fergusonite YNbO4 [C2/c]
functional: HSE06 hybrid DFT
calculated least direct gap: 5.38 eV
experiment: band gap 4.55 eV (monoclinic fergusonite, powder, UV-vis diffuse reflectance)

ammonium tetrafluorogallate [I-4c2]
functional: HSE06 hybrid DFT
calculated least direct gap: 8.07 eV

AlVO4 [P-1]
functional: r2SCAN meta-GGA
calculated least direct gap: 3.52 eV

CoK2As2 [Amm2]
functional: r2SCAN meta-GGA
calculated least direct gap: 0.41 eV

Pb(AsF6)F3 [C2/c]
functional: HSE06 hybrid DFT
calculated least direct gap: 3.09 eV

LiAlSiS4 [I-4]
functional: HSE06 hybrid DFT
calculated least direct gap: 4.28 eV

Cr2Li3O5 [P-1]
functional: r2SCAN+U
calculated least direct gap: 0.56 eV

BeMn4MgAs4 [I-42m]
functional: HSE06 hybrid DFT
calculated least direct gap: 1.21 eV